Simulation summary

Task: estimate the BEEF-vdW result for alpha-Ce₃Al.
Answer: atomic volume 27.2 Å³/atom
As measured, it has a volume of 29.27 Å³/atom (diffraction).

Q: What does PBEsol give for In₄AlGaP₂As₄ (space group No. 8) (-0.75% (001) biaxial strain)?
A: The atomic volume is 25.1 Å³/atom.

Task: estimate the r²SCAN+rVV10 result for Al2SbSe4 (space group P4/nnc).
Answer: atomic volume 26.4 Å³/atom

Task: estimate the r2SCAN result for a substitutionally disordered alloy of V₁.₂₅Cr₃.₇₅Si₃ (space group No. 140).
Answer: atomic volume 12.5 Å³/atom

Q: What does r2SCAN give for Cs₂AgNbSe₄ (cesium silver niobium selenide) (space group No. 70)?
A: The atomic volume is 36.2 Å³/atom.
Experiment gives it a volume of 34.89 Å³/atom (diffraction).

Q: What does r2SCAN give for PdCu₁₄Al intermetallic (space group No. 38)?
A: The atomic volume is 11.8 Å³/atom.

Task: estimate the Tersoff (force field) result for 27R-SiC (uniaxial strain ε = -1% along [0001]).
Answer: atomic volume 10.3 Å³/atom
Experiment gives unstrained SiC (27-layer polytype, R3m) a volume of 10.34 Å³/atom (diffraction).

Q: What does PBEsol give for Ag5Zn2 (space group P-1)?
A: The atomic volume is 15.9 Å³/atom.

Task: estimate the r2SCAN result for CaZrO₃ (calcium zirconium oxide) (space group No. 140).
Answer: atomic volume 13.2 Å³/atom
Measurements on CaZrO3 (Pm-3m) find a volume of 12.99 Å³/atom (diffraction).

Task: estimate the BEEF-vdW result for CaNi₂AlAs (calcium nickel aluminum arsenide) (space group No. 119).
Answer: atomic volume 17.0 Å³/atom

Task: estimate the r2SCAN result for TiPdAu intermetallic (space group No. 65) (1/1 superlattice).
Answer: atomic volume 16.0 Å³/atom

Q: What does PBEsol give for W₄AuGeC₂ (space group No. 187)?
A: The atomic volume is 13.4 Å³/atom.

Task: estimate the r²SCAN+rVV10 result for Ca₂CdBi₂ intermetallic (space group No. 36).
Answer: atomic volume 30.7 Å³/atom

Task: estimate the r²SCAN+D4 result for L12 ErPt₃.
Answer: atomic volume 16.7 Å³/atom
Measurements on it find a volume of 16.63 Å³/atom (diffraction).

Q: What does r2SCAN give for Zr5ZnAs3 (space group P63/mcm)?
A: The atomic volume is 18.5 Å³/atom.

Task: estimate the r2SCAN result for YSc6Zr (space group P-6m2).
Answer: atomic volume 25.6 Å³/atom

Task: estimate the r2SCAN result for RbRuS2 (space group C2/c) (at 1.5 GPa).
Answer: atomic volume 24.8 Å³/atom

Q: What does r²SCAN+U give for K₂Cu₃(SeO₃)₄ (space group No. 2)?
A: The atomic volume is 16.4 Å³/atom.

Task: estimate the PET-OMat-S (machine-learned potential) result for GdYIn₂Al₄ intermetallic (space group No. 123) (2/2 superlattice).
Answer: atomic volume 21.5 Å³/atom

Task: estimate the r2SCAN result for metascolecite (CaAl₂Si₃O₁₀·2H₂O).
Answer: atomic volume 12.6 Å³/atom

Task: estimate the r2SCAN result for Y₄CdAuZn₂ intermetallic (space group No. 25).
Answer: atomic volume 23.5 Å³/atom

Task: estimate the r²SCAN+rVV10 result for CsRbGeBr₄ (space group No. 107).
Answer: atomic volume 36.8 Å³/atom

Q: What does r2SCAN give for ordered Ga₁.₅Al₀.₅NSb (space group No. 8)?
A: The atomic volume is 20.1 Å³/atom.

Q: What does r2SCAN give for YNiSi (yttrium nickel silicide) (space group No. 62)?
A: The atomic volume is 17.0 Å³/atom.